Formula, Symmetry, Functional, Remark, Result, experiment
ordered Sn0.5Ge0.5O2, No. 65, r2SCAN+rVV10, -, density 6.67 g/cm³; energy above competing phases 50 meV/atom; cohesive energy 5.03 eV/atom, -
a-La0.49Zr0.24Sr0.21Hf0.06O1.545, -, r2SCAN+rVV10, a learned potential made the glass, density 5.751 g/cm³; Young's modulus 83.2 GPa; mean coordination of the cations 6.20; mean bond length 2.375 Å; formation energy -3.59 eV/atom, -
UIrGe, Pnma, r2SCAN meta-GGA, -, density 14.63 g/cm³; energy above competing phases -104 meV/atom; cohesive energy 6.25 eV/atom; states at Fermi level 0.49 per eV per atom, -
BaIr4Ge6, No. 121, r2SCAN meta-GGA, elastically unstable, density 10.9 g/cm³, -
hcp elemental iron, -, r2SCAN meta-GGA, -, density 7.62 g/cm³; energy above competing phases 168 meV/atom; cohesive energy 4.50 eV/atom; states at Fermi level 1.04 per eV per atom, "density = 8.28 g/cm³ (ϵ (hcp), 300 K, high-pressure phase, extrapolated to zero pressure); Fe (Im-3m): cohesive energy = 4.32 eV per atom (with the zero-point energy taken out)"
amorphous Hf57Al31Zr12 oxide, -, r2SCAN+rVV10, a learned potential made the glass, density 7.548 g/cm³; Young's modulus 152.738 GPa; mean coordination of the cations 5.948; mean bond length 2.041 Å; formation energy -3.578 eV/atom, -
La2CuGe3, No. 25, r2SCAN meta-GGA, -, density 6.82 g/cm³, -
Ba3Ag4Sn4, No. 71, r2SCAN meta-GGA, -, density 6.89 g/cm³; energy above competing phases 84 meV/atom; cohesive energy 3.22 eV/atom; states at Fermi level 0.74 per eV per atom, -
CePtAl, No. 62, r2SCAN meta-GGA, -, density 9.57 g/cm³, -
Hf4SnC3, No. 194, r2SCAN meta-GGA, -, density 12.10 g/cm³; energy above competing phases 1 meV/atom; cohesive energy 7.47 eV/atom; states at Fermi level 0.28 per eV per atom, -
Co34W66 metallic glass, -, r2SCAN meta-GGA, a learned potential made the glass, density 16.421 g/cm³; mean coordination 12.63; mean bond length 2.741 Å; formation energy 0.336 eV/atom, -
TiSn2As4, P3m1, r2SCAN+rVV10, -, density 6.36 g/cm³; energy above competing phases 70 meV/atom; cohesive energy 3.74 eV/atom; states at Fermi level 0.35 per eV per atom, -
a-Hf0.88Ba0.12OxNy (N/(N+O) = 0.41), -, r2SCAN+rVV10, a learned potential made the glass, density 9.20 g/cm³, -
ZnSn2O3, No. 44, r2SCAN+rVV10, -, density 5.68 g/cm³; energy above competing phases 136 meV/atom; cohesive energy 4.26 eV/atom, -
Ti2ZnGa, No. 123, r2SCAN meta-GGA, -, density 6.17 g/cm³, -
tetragonal spinel Cu2GeO4, -, r2SCAN+U, -, density 5.88 g/cm³; energy above competing phases 16 meV/atom, -
LiCu3TiS4, No. 215, HSE06 hybrid DFT, -, density 3.687 g/cm³; mean distance to the nearest neighbour 2.322 Å; lattice constant a 5.521 Å; mean distance from the S site to its 5 nearest neighbours 2.368 Å, "a = 5.506 Å (single crystal, 293 K, single-crystal X-ray diffraction)"
BaAgTe2, No. 129, r2SCAN+rVV10, -, density 6.67 g/cm³, -
BaPd2P2, No. 139, r2SCAN meta-GGA, -, density 7.21 g/cm³; energy above competing phases 81 meV/atom; cohesive energy 4.22 eV/atom; states at Fermi level 0.38 per eV per atom, -
CaLaLuO2F4, No. 156, r2SCAN meta-GGA, -, density 6.15 g/cm³; cohesive energy 6.28 eV/atom, -
amorphous Ta55Hf45 oxide, -, r2SCAN+rVV10, a learned potential made the glass, density 8.317 g/cm³; Young's modulus 112.624 GPa; mean coordination of the cations 5.956; mean bond length 2.026 Å; formation energy -3.315 eV/atom, -
Tl3MoF6, P21/c, r2SCAN+U, -, density 7.06 g/cm³; energy above competing phases -5 meV/atom, -
Li2Ga3AlAs2Te4, No. 8, r2SCAN+rVV10, -, density 4.86 g/cm³; energy above competing phases 112 meV/atom; cohesive energy 3.23 eV/atom, -
Ba2MnO4, No. 139, r2SCAN meta-GGA, -, density 6.41 g/cm³; energy above competing phases 30 meV/atom; cohesive energy 5.32 eV/atom, -